SrAsH (space group P21/m) by r²SCAN => shortest As–H distance 1.54 Å, shortest Sr–H distance 2.73 Å
Y3Ag2Zn (space group P4/mmm) by r²SCAN => plasma energy 3.98 eV, Fermi-surface rms average of vF 4.73 ×10⁵ m/s, electrical resistivity times electron MFP 15.3 ×10⁻¹⁶ Ω m², smallest intraband plasma frequency 3.78 eV, ħω_p (max) 4.07 eV, resistivity–mean free path product along the best axis 14.7 ×10⁻¹⁶ Ω m²
TlUWO6 (space group Imma) by r2SCAN+U => energy above the ground-state hull 48 meV/atom, ρ 7.67 g/cm^3
SrAg2Au3 (space group P6/mmm) by r²SCAN => interband ε2 at 3 eV 6.6, interband ε2 at 5 eV 4.0
LaCeSbBr2 (space group P3m1, no. 156) by r2SCAN+rVV10 => magnetic moment at the Ce site 1.11 μB
C14 MgCo2 by r²SCAN => bulk modulus 124 GPa
Bi2Ga2Se5 (space group P-3m1), (0001) surface by r2SCAN+rVV10 => vacuum work function 4.82 eV
rock-salt BaO (space group Fm-3m), Cl on O's site by HSE06 => ε(+1/0) − Ev 3.32 eV, Ec − ε(+1/0) 0.00 eV
NaCdPS4 (space group I-4, no. 82), (1 0 0) slab, 12.8-Å-thick slab by PBEsol => VBM depth below vacuum 6.03 eV
BaSm2S4 (space group Pnma, no. 62), at a temperature of 600 K by r2SCAN+rVV10 => frequency below which phonons contribute 50% of κL 42 cm-1, frequency below which phonons contribute 90% of κL 101 cm-1
Mg2Co3Ga (space group R-3m), +2% biaxial strain in the (0001) plane, other dimensions held by PBEsol => DOS within ~0.2 eV of EF 0.927 states/eV per atom, spin polarization near EF -55.20 %, maximum local spin moment 1.320 μB, E_strain 10.01 meV/atom, average in-plane stress (tensile positive) 5.655 GPa
TiCu5Ga2 (space group P4/mmm, no. 123) by r²SCAN => Fermi-level DOS projected onto Ti 3d orbitals (per eV per Ti atom) 1.62, Fermi-level DOS projected onto Cu 3d orbitals (per eV per Cu atom) 0.11, Fermi-level DOS projected onto Ga 4s orbitals (per eV per Ga atom) 0.027, Fermi-level DOS projected onto Ga 4p orbitals (per eV per Ga atom) 0.23
CuMnAs (001) [P4/nmm]/BaTiF6 (10-10) [R-3m] by r2SCAN+rVV10 => shortest distance across the interface 2.06 Å, interfacial dipole shift 0.44 eV
Pd5B3 (space group I4/mcm, no. 140) by G0W0@r2SCAN => G0W0 quasiparticle lifetime of electrons 2 eV above the Fermi level 6.9 fs, inelastic mean free path of electrons at 2 eV from one-shot GW 3.2 nm, inelastic mean free path of electrons at 5 eV from one-shot GW 0.8 nm, inelastic lifetime τ of 2 eV holes in the G0W0 approximation 6.7 fs, hole λ_inel (2 eV, G₀W₀) 1.0 nm
CaNb2O4 (space group Pbcm), O vacancy, site 4d at 0.49 0.64 0.25 by HSE06 => emission linewidth at 300 K for hole capture by the -1 charge state 0.33 eV
Zr8ON2 (space group C2/m, no. 12) by r²SCAN => ρ 6.66 g/cm^3
monoclinic Bi4Ti3O12, N on the O site (NO), 2a site at (0.36, 0.48, 1.0) by r2SCAN with HSE06 band edges => ZPL position for electron capture by a center of charge 0 2.72 eV, reorganisation energy λ for electron capture by a centre of charge 0 0.77 eV, avg. phonon energy (e⁻ capture at q = 0) 58 meV, lower bound on the electron–phonon coupling strength (Huang–Rhys S) for electron capture at defect charge 0 13.1, classical barrier for electron capture by multiphonon emission at a center of charge 0 1.25 eV, peak photon energy emitted if electron capture by the 0 charge state is radiative 1.95 eV
Ir (111) [Fm-3m]/SrPd5 (0001) [P6/mmm] by r2SCAN+rVV10 => work per unit area to separate the interface into two free surfaces 4.12 J m⁻², shortest distance across the interface 2.69 Å, work function difference (Ir minus SrPd5) 0.544 eV
La6Ge2SbSe3 (space group C2/m, no. 12) by r2SCAN+rVV10 => reflectance at 450 nm 34 %, reflectance at 550 nm 31 %, reflectance at 633 nm 31 %, reflectance at 650 nm 31 %
InSiTe (space group R-3m, no. 166), Br on the Te site (BrTe), at the allowed chemical potentials that minimize its formation energy by r2SCAN+rVV10 with HSE06 band edges (remark: further charges may be stable) => energy of defect formation with the Fermi level at the gap centre 0.47 eV
NaSrCuS2 (space group P2/c) by r²SCAN => Cu 3d electron count per atom (filled states) 9.7, centroid of the occupied Cu 3d PDOS (E_VBM = 0) -1.52 eV, S 3p electron count per atom (filled states) 5.3, centroid of the occupied S 3p PDOS (E_VBM = 0) -2.06 eV
CaPbGa4O8 (space group Imm2, no. 44) by r²SCAN => electron band mass 1.30 m0
Cs3AtCl2 (space group P-3m1, no. 164) by r2SCAN shifted to the HSE06 gap + SOC => long-wavelength index of refraction 1.69, electronic dielectric constant 2.85, refractive index at 589 nm 1.73, long-wavelength Δn 0.012, birefringence (λ = 589 nm) 0.014, Vd 24
ZrTaC2 (space group R-3m, no. 166) by PBEsol + SOC => plasma energy ħω_p 6.0 eV, root-mean-square Fermi velocity 0.76 ×10⁶ m/s, sum of the spin-up and spin-down DOS at the Fermi energy 0.29 per eV per atom, electron-phonon coupling strength 0.52, transport electron-phonon coupling constant 0.61, phonon energy at which the cumulative transport electron-phonon coupling reaches half its total 27 meV
SrLu2O4 (space group Pnma, no. 62), (0 0 1) slab by r²SCAN => specific surface energy 1.12 J m⁻²
Rh2ZnSn (space group Fm-3m) by r²SCAN => interband ε2 at 0.5 eV 12, interband ε2 at 0.75 eV 21, interband ε2 at 1 eV 19, interband ε2 at 1.25 eV 17, interband ε2 at 1.5 eV 16, interband ε2 at 2 eV 16
C10H20N2NiS4 (space group P2_1/c, no. 14) by r2SCAN+rVV10 => energy above the ground-state hull 110 meV/atom, atomization energy per atom 4.22 eV atom⁻¹, ρ 1.56 g/cm^3
La2Pd3AuAl4 (space group P-4m2, no. 115) by r²SCAN => DOS at the Fermi level 0.70 per eV per atom
NaO4I (space group C2/c, no. 15), Li on the Na site (LiNa), 1 out of 4 by r²SCAN => energy of substitution 0.30 eV
beta-Mn2V2O7 (space group C2/m) by r2SCAN+U => V/N 12.7 Å³/atom; vs observed: volume 12.85 Å³/atom (diffraction)
Au6Zn8Sn (space group R-3, no. 148) by r²SCAN => electric field gradient (EFG) Vzz at tin nuclei 15.7 ×10²¹ V/m², EFG asymmetry parameter η at the Sn site 0.00
Ho2YbSe4 (space group Pnma, no. 62) by r2SCAN+rVV10 => ΔHf -2.23 eV atom⁻¹